DFT results

r2SCAN run on Ba2Cu2Al3 in C2/m finished: formation enthalpy = -0.24 eV per atom
r2SCAN run on Cu1 Hf1 Pd1 Y1 in F-43m finished: formation enthalpy = -0.37 eV per atom
r2SCAN run on niobium diboride in I41/amd finished: formation enthalpy = -0.74 eV per atom; vs observed: NbB2 (P6/mmm): formation enthalpy -251 kJ/mol
r2SCAN+U run on Ca2 Mn2 O7 in P-1 finished: formation enthalpy = -2.22 eV per atom
r2SCAN run on Be2 Po1 Te1 in I-42d finished: formation enthalpy = -0.30 eV per atom
r2SCAN run on Mg1 Ni4 Sn3 Y2 in P-4m2 finished: formation enthalpy = -0.46 eV per atom
r2SCAN run on Hf4 N1 in Pm-3m finished: formation enthalpy = -0.76 eV per atom
r2SCAN run on Al4 Hf1 Zn1 in Cmmm finished: formation enthalpy = -0.20 eV per atom
r2SCAN+rVV10 run on In4 Sb3 in R3m finished: formation enthalpy = -0.10 eV per atom
RPA@r2SCAN run on MoPt in Pmma (remark: doubtful: it includes the strain energy of another functional's geometry) finished: formation enthalpy = -0.38 eV per atom
PET-OMat-S (machine-learned potential) run on P1 Pt3 Y1 in P4mm finished: formation enthalpy = -1.03 eV per atom
PBEsol run on Ge2Mg2STe3 in P4/mmm finished: formation enthalpy = -0.51 eV per atom